PBEsol gives a neutral Cl interstitial in KTcCl3 (Cc) (40-atom cell, from the pure elements) a defect formation energy of -0.80 eV.

r2SCAN gives T′-Nd<sub>2</sub>CuO<sub>4</sub> (T/K = 300) an ω at 50% κ<sub>ph</sub> accumulation of 86 cm-1 and an ω at 90% κ<sub>ph</sub> accumulation of 405 cm-1.

r2SCAN+rVV10 predicts that Ga2BiAs (P-4m2) has a Pugh's ductility index (B/G) of 1.72, a longitudinal wave speed c<sub>L</sub> of 3.91 km/s, a shear-wave speed c<sub>s</sub> of 2.24 km/s, a Debye velocity of 2.49 km/s, a Debye characteristic temperature of 247 K and a minimal lattice thermal conductivity (k<sub>min</sub>) of 0.52 W/mK.

HSE06 + spin-orbit coupling gives conduction electrons in monoclinic YP<sub>7</sub> (P2<sub>1</sub>/c) a (PF/τ)_max (300 K) of 9.8 ×10¹⁰ W/(m K² s), a (PF/τ)_max (600 K) of 23 ×10¹⁰ W/(m K² s) and a (PF/τ)_max (900 K) of 34 ×10¹⁰ W/(m K² s).

r2SCAN+rVV10 gives YAg2SnCl8 (P2/m) a 4d orbital population per Ag atom (occupied states) of 9.9, a barycentre of the filled part of the Ag 4d band referenced to the Fermi energy of -2.60 eV, a 4d orbital population per Y atom (occupied states) of 1.6, a 5s orbital population per Sn atom (occupied states) of 1.6, a barycentre of the filled part of the Sn 5s band referenced to the Fermi energy of -6.02 eV and a 5p orbital population per Sn atom (occupied states) of 1.5.

PBE0 gives thortveitite-type Mn<sub>2</sub>P<sub>2</sub>O<sub>7</sub> (C2/m) a formation energy per atom of -2.33 eV per atom.

r2SCAN+rVV10 shifted to the HSE06 gap predicts that rhombohedral SnGeTe<sub>2</sub> (R3m) has a calculated onset–gap separation (E<sub>onset</sub> − E<sub>gap</sub>) of 1.05 eV, a direct absorption onset at α = 10 μm⁻¹ of 1.38 eV, an optical absorption coefficient for vertical transitions at a wavelength of 589 nm of 35 per μm and an ideal PCE at 0.5 μm absorber thickness (direct transitions only) of 1.7 %.

r2SCAN gives the cobalt monosilicide/silicon(110) interface, with interfacial Cl an energy per unit interface area of 1.27 J/m2.

HSE12s gives Ta3In (Pm-3n) a V/N of 18.6 A^3/atom.

r2SCAN+rVV10 gives TaNiS5 (Cmcm) (at 300 K) a cutoff frequency for 50% of the phonon heat transport in 100 nm grains of 82 cm-1 and a cutoff frequency for 90% of the phonon heat transport in 100 nm grains of 189 cm-1.

r2SCAN+rVV10 predicts that trigonal MnPS<sub>3</sub> (P-31m) has an rms displacement of Mn along c at 298 K of 0.149 Å, a r.m.s. amplitude of thermal vibration of Mn transverse to the c-axis at T = 298 K of 0.108 Å, an rms displacement of P along c at 298 K of 0.112 Å, a r.m.s. amplitude of thermal vibration of P transverse to the c-axis at T = 298 K of 0.086 Å, an rms displacement of S along c at 298 K of 0.124 Å and a r.m.s. amplitude of thermal vibration of S transverse to the c-axis at T = 298 K of 0.099 Å.

SCAN+rVV10 gives ZnSb2Te (R3m) a V/N of 30.6 A^3/atom.

r2SCAN+rVV10 gives orthorhombic AlTe (Fmm2) (remark: has imaginary modes) a softest phonon mode frequency (negative if unstable) of -13 cm-1 and a frequency of the highest phonon mode of 438 cm-1.

r2SCAN+rVV10 with HSE06 band edges gives titanium disilicide (010) [Cmcm] on a rhombohedral Ba<sub>3</sub>W<sub>2</sub>O<sub>9</sub>(01-12) substrate (remark: this method failed a lab check: a barrier's change between two metals on one substrate) an electron Schottky barrier of 0.46 eV and a hole Schottky barrier of 4.47 eV.

PBEsol predicts that tetragonal SrMoIr (P4/nmm) has a V/N of 23.6 A^3/atom.

PBE0 gives a carbon atom occupying an oxygen lattice site paired with the sodium interstitial in alpha-quartz SiO<sub>2</sub> (P3<sub>2</sub>21) (remark: C_O–Na_i(+1) is lower with its parts further apart) a binding energy (energy cost of separating the pair) for C<sub>O</sub><sup>×</sup> + Na<sub>i</sub><sup>•</sup> -> (C<sub>O</sub>–Na<sub>i</sub>)<sup>•</sup> of -0.06 eV.

r2SCAN+rVV10 predicts that amorphous Al-Ta-Zr-O (cation ratio Al:Ta:Zr = 78:14:8) (remark: a learned potential made the glass; this method failed its lab check; its conductivities tend to be low) has a thermal conductivity at room temperature from Allen-Feldman theory of 1.16 W/mK and a coefficient of thermal diffusivity at room temperature of 0.472 mm²/s.

r2SCAN+U predicts that triclinic V<sub>4</sub>Si<sub>4</sub>O<sub>13</sub> (P-1) has a stiffness coefficient c<sub>44</sub> of 42.8 GPa, a stiffness coefficient c<sub>55</sub> of 44.1 GPa, a stiffness coefficient c<sub>66</sub> of 56.6 GPa, a stiffness coefficient c<sub>14</sub> of 5.5 GPa, a stiffness coefficient c<sub>15</sub> of -5.0 GPa and a stiffness coefficient c<sub>16</sub> of 6.0 GPa.

r2SCAN gives trigonal Ba<sub>3</sub>Si<sub>6</sub>O<sub>12</sub>N<sub>2</sub> (P-3) a frequency of the most intense Raman mode of 278 cm-1, a % of total integrated Raman intensity in the dominant peak of 21, a scattering efficiency of the strongest Raman line of 29 ×10⁻⁹ per cm per sr, a total Raman efficiency S<sub>tot</sub> of 140 ×10⁻⁹ per cm per sr and an average electronic dielectric constant of 2.97.

r2SCAN+rVV10 predicts that AgInTe2 (Pna21) has a formation energy per atom of -0.32 eV per atom. Experiment gives AgInTe2 (I-42d) a formation enthalpy of -115 kJ/mol (at 298 K, by electromotive force measurements).

SG4 gives cubic CsVN<sub>2</sub> (Fd-3m) a G<sub>H</sub> of 45.16 GPa, a Hill-averaged Young's modulus of 119.4 GPa, an elastic constant C<sub>11</sub> of 152.4 GPa, an elastic constant C<sub>12</sub> of 91.57 GPa and an elastic constant C<sub>44</sub> of 58.87 GPa.

r2SCAN + spin-orbit coupling predicts that electrons in BiTeO4 (C2) has a thermopower at 900 K for a doping level of 1e+18 cm⁻³ of -700 μV K⁻¹, a thermopower at 900 K for a doping level of 1e+19 cm⁻³ of -502 μV K⁻¹, a thermopower at 900 K for a doping level of 1e+20 cm⁻³ of -308 μV K⁻¹ and a thermopower at 900 K for a doping level of 1e+21 cm⁻³ of -131 μV K⁻¹.

HSE06 predicts that tetragonal MgTl<sub>2</sub>SiSe<sub>4</sub> (I-42m) ((001)-plane biaxial strain: +1%) has a calculated VBM–CBM gap of 1.22 eV.

r2SCAN with HSE06 band edges gives Mg on Sc's site in ScIn(BO3)2 (R-3) (remark: further charges may be stable) a spectral width of the emission at room temperature (e⁻ capture, initial q = 0) of 0.79 eV.